Q: What does r²SCAN give for tetragonal calcium rhodium phosphide (CaRh4P3) in P4/mmm?
A: The room-temperature resistivity is 21.1 uOhm cm.

Q: What does r²SCAN+U give for CuNi2IrO6 in R3?
A: The Cu-projected spin moment magnitude from a calculation with spin-orbit coupling is 0.81 μB, the Ni-projected spin moment magnitude from a calculation with spin-orbit coupling is 1.54 μB, the Ir-projected spin moment magnitude from a calculation with spin-orbit coupling is 0.78 μB, the O-projected spin moment magnitude from a calculation with spin-orbit coupling is 0.17 μB and the total spin magnetization with SOC is 0.21 μB per formula unit.

Q: What does r²SCAN give for monoclinic strontium platinum nitride (Sr4PtN) in C2/c?
A: The intraband plasma frequency is 2.13 eV, the root mean square (RMS) electron velocity on the Fermi surface is 3.27 ×10⁵ m/s, the ρ0 × λ is 38.0 ×10⁻¹⁶ Ω m², the minimum unscreened plasma frequency is 1.27 eV, the max. plasma freq. is 2.86 eV and the best-axis ρλ is 23.7 ×10⁻¹⁶ Ω m².

Task: estimate the SevenNet-l3i5 (machine-learned potential) result for orthorhombic Co-Pd-Ni compound Co4Pd3Ni in Immm.
Answer: lowest optical-branch frequency at the BZ center (negative for an imaginary mode) 73.31 cm-1

Task: estimate the HSE06 result for hexagonal vanadium niobium nitride (VNb4N5) in P-6m2.
Answer: lowest optical-branch frequency at the BZ center (negative for an imaginary mode) 119.0 cm-1

Q: What does r²SCAN+U+rVV10 shifted to the HSE06 gap give for MnO2 in R-3m?
A: The direct optical absorption onset E_onset at 1 μm⁻¹ is 3.52 eV, the computed absorption edge offset above Eg is 0.20 eV, the direct optical absorption onset E_onset at 10 μm⁻¹ is 3.85 eV, the linear absorption coefficient (direct transitions, 589 nm) is 0.00 per μm and the photovoltaic efficiency limit of a 0.5 μm film from direct optical transitions is 1.1 %.

Task: estimate the r²SCAN+rVV10 with HSE06 band edges result for Cl on S's site in Hf2TeS6 in C2/m (site 4i at 0.49 0 0.74, in the growth that favours it most).
Answer: defect formation energy E^f for a mid-gap Fermi level 0.38 eV

Task: estimate the r²SCAN result for a neutral B vacancy in IrB in P63/mmc (32-atom cell).
Answer: density of electronic states g(E) within roughly 0.4 eV on either side of the Fermi level 0.282 states/eV per atom

Task: estimate the r²SCAN result for a (11-2) slab of monoclinic molybdenum technetium silicide (MoTc4Si3) in C2/m.
Answer: electron work function 4.72 eV

Q: What does r²SCAN give for triclinic CaSi2O5?
A: The shear modulus of elasticity is 83.4 GPa, the Young's modulus is 208 GPa, the Poisson's ratio is 0.24, the theoretical density is 3.55 g cm⁻³, the K is 119 GPa and the elastic anisotropy (universal index) is 1.1.
In the lab, CaSi2O5 (C2/c) shows a bulk modulus of 178.2 GPa (single crystal, single-crystal X-ray diffraction to 5.9 GPa).

Task: estimate the r²SCAN+rVV10 result for Pna21 ZnSiN2(100) on Pna21 ZnGeN2(100).
Answer: work of separation W_sep 4.22 J m⁻², shortest nearest-neighbour distance across the interface 1.75 Å and interfacial dipole shift -0.0953 eV

Q: What does r²SCAN give for tetragonal Sc-V-Ru compound ScVRu2 in P4/mmm?
A: The ρλ product along the least favorable axis is 14.4 ×10⁻¹⁶ Ω m².

Task: estimate the r²SCAN+U result for K2AcPu3O12 in C2/m.
Answer: computed bandgap energy 1.17 eV

Q: What does r²SCAN give for tetragonal TaCs2SI5 in I4mm?
A: The r2SCAN band gap before spin-orbit correction is 1.11 eV.

Task: estimate the r²SCAN result for Sc3Hf3FeBi2 in P-62m.
Answer: net magnetic moment μ 0.35 μ_B/atom

Q: What does r²SCAN+U give for monoclinic KMn5Se6O18 in C2/c?
A: The net magnetic moment μ is 0.00 μ_B/atom.

Task: estimate the r²SCAN with HSE06 band edges result for Sc vacancy in CaSc2S4 in Pnma (site 4c at 0.06 0.25 0.39, in the growth that favours it most) (remark: further charges may be stable).
Answer: formation energy at the VBM for charge state +1 1.96 eV, formation energy at the VBM for charge state 0 3.13 eV, formation energy at the VBM for charge state -1 3.19 eV and formation energy at the VBM for charge state -3 5.11 eV

Q: What does r²SCAN give for orthorhombic Sc4PAsBi2 in Imma (C2/m-ordered, unlike-pair fraction 62%)?
A: The volume per atom is 23.3 Å³ per atom.

Task: estimate the r²SCAN result for MgPdPtAu in Pmmm.
Answer: ρλ product along the least favorable axis 10.6 ×10⁻¹⁶ Ω m²

Task: estimate the r²SCAN result for Ti3Ga2Sn in Immm.
Answer: incompressibility 119 GPa

Task: estimate the r²SCAN result for orthorhombic magnesium nickel phosphide (Mg2NiP) in Amm2.
Answer: single-crystal elastic constant C11 114 GPa, single-crystal elastic constant C12 65.1 GPa, single-crystal elastic constant C13 68.5 GPa, single-crystal elastic constant C22 117 GPa, single-crystal elastic constant C23 45.0 GPa and single-crystal elastic constant C33 143 GPa

Q: What does r²SCAN give for orthorhombic scandium zirconium phosphide (ScZrP) in Pnma?
A: The magnetization is 0.029 T and the spin polarization at EF is 30 %.

Q: What does r²SCAN with HSE06 band edges give for the crystalline NbZrN2/HfSiO4 interface, with 2 interfacial O atoms per nm² (remark: a learned potential made the glass; doubtful)?
A: The hole Schottky barrier is 4.278 eV.

Task: estimate the r²SCAN+rVV10 result for tetragonal silver manganese indium telluride (AgMn2InTe4) in I-42m.
Answer: E above hull 14 meV/atom, E_coh per atom 3.28 eV atom⁻¹, theoretical density 5.46 g cm⁻³ and SOC-corrected formation energy -0.425 eV atom⁻¹

Q: What does r²SCAN+SOC give for InGa3Sb2As2 in Pmm2 (remark: doubtful: it includes the strain energy of another functional's geometry)?
A: The ΔH_mix relative to InGa3As4 (Pmm2) and InGa3Sb4 (Pmm2) is 30.19 meV/atom.

Task: estimate the r²SCAN result for Sc4Nb2Si3C3 in C2/c.
Answer: mean atoms-in-molecules (AIM) charge on Sc 1.63 e, mean atoms-in-molecules (AIM) charge on Nb 1.43 e, mean atoms-in-molecules (AIM) charge on Si -1.10 e and mean atoms-in-molecules (AIM) charge on C -2.03 e

Task: estimate the OFR2 result for a neutral Si vacancy in FeAlSi in I4mm (27-atom cell, from the pure elements) (remark: doubtful: it includes the strain energy of another functional's geometry).
Answer: energy of formation 0.02 eV

Q: What does r²SCAN+U give for cubic barium chromium tantalum oxide (Ba2CrTaO6) in Fm-3m?
A: The electron DOS mass mde is 1.8 m0, the conduction band effective density of states Nc at room temperature is 6e+19 cm⁻³, the splitting between the lowest CB and the next like-spin CB is 0.06 eV, the hole effective mass is 3.1 m0, the hole density-of-states effective mass is 4.2 m0 and the Nv at room temperature is 2.1e+20 cm⁻³.

Task: estimate the r²SCAN result for monoclinic manganese iron silicide (MnFeSi5) in Pm.
Answer: E_f -0.15 eV atom⁻¹

Q: What does r²SCAN give for non-crystalline Cu22.5Nb22.5Ti22.5Zr22.5Co10 (at.%) (remark: a learned potential made the glass; this method failed its lab check)?
A: The phonon thermal conductivity at room temperature is 0.71 W m-1 K-1.

Q: What does r²SCAN+rVV10 with HSE06 band edges give for Sm on Al's site in wurtzite AlSb in P63mc (in the growth that favours it most)?
A: The defect formation energy E^f for a mid-gap Fermi level is 2.38 eV.

Q: What does r²SCAN give for orthorhombic Sr-Rh-Cu compound SrRhCu in Imma (remark: metallic, and in good metals electrons carry most of the heat)?
A: The B/G is 2.68, the longitudinal sound velocity vL is 4.21 km/s, the shear wave velocity is 2.10 km/s, the Debye sound velocity vD is 2.35 km/s, the θD is 265 K and the lower limit of lattice thermal conductivity is 0.67 W m-1 K-1.